## Au7Zn2 (space group P-31m)
hybrid DFT (HSE06) results
calculated band gap: 0.00 eV

## Ra5Ga6O14 (space group Cmc21)
hybrid DFT (HSE06) results
calculated band gap: 4.02 eV

## IrRu (space group I4_1/amd)
DFT (LDA) results
calculated band gap: 0.00 eV

## ErFeO3 (space group Pnma)
hybrid DFT (HSE06) results
remark: 4f levels left out
calculated band gap: 3.66 eV
experiment: ErFeO3 (Pnma): band gap = 2.1 eV (nanostructure)

## HoMoB4 (space group Pbam)
hybrid DFT (HSE06) results
remark: 4f levels left out
calculated band gap: 0.51 eV

## Sr2TaNbO7 (space group Amm2)
hybrid DFT (HSE06) results
calculated band gap: 4.05 eV

## ordered Hg0.6Zn0.4S (space group R3m), at the lattice parameters of Hg3Zn2Se5
DFT (r2SCAN) results
calculated band gap: 0.16 eV

## Al8CO4N4 (space group P3)
hybrid DFT (HSE06) results
calculated band gap: 4.58 eV

## Mg2AuCu3 (space group R-3m)
hybrid DFT (HSE06) results
calculated band gap: 0.00 eV

## ZnIn2SnP4 (space group I-42m)
hybrid DFT (HSE06) results
calculated band gap: 1.52 eV

## NbSn2S6 (space group C2/m), +3% uniaxial strain parallel to [001]
HSE06+D3(BJ) results
calculated band gap: 0.00 eV

## Na3Ca3Sb2Bi (space group P-62m)
hybrid DFT (HSE06) results
calculated band gap: 1.16 eV

## Hf2MnGa2 (space group C2/m)
DFT (r2SCAN) results
calculated band gap: 0.00 eV

## ZrTi2O6 (space group Cm)
GW (G₀W₀@r2SCAN) results
calculated band gap: 4.95 eV

## Nb4FeIr3 (space group I4/mmm)
hybrid DFT (HSE06) results
calculated band gap: 0.00 eV

## Ru2Cu3 (space group Immm)
DFT (r2SCAN) results
calculated band gap: 0.00 eV